Simulation summary

At the r²SCAN level, MnNi (space group P4/mmm) shows a spin moment of Mn of 3.78 μB and a spin moment of Ni of 1.01 μB. Measurements on MnNi (ordered, alternate (001) Ni and Mn layers) find an ordered moment of 4 μB (for Mn, neutron diffraction).

At the r²SCAN level, Heusler Pd2MnSn shows a spin moment of Mn of 4.21 μB. In experiments on it, the ordered moment is 4.2 μB (for Mn).

At the HSE06 level, full-Heusler Mn2VGa shows a spin moment of Mn of 3.95 μB and a spin moment of V of 2.48 μB. In the lab, it shows an ordered moment of 1.28 μB (for Mn, with roughly 8% anti-site disorder, at 6 K, by neutron diffraction) and an ordered moment of 0.71 μB (for V, 295 K, neutron diffraction at room temperature).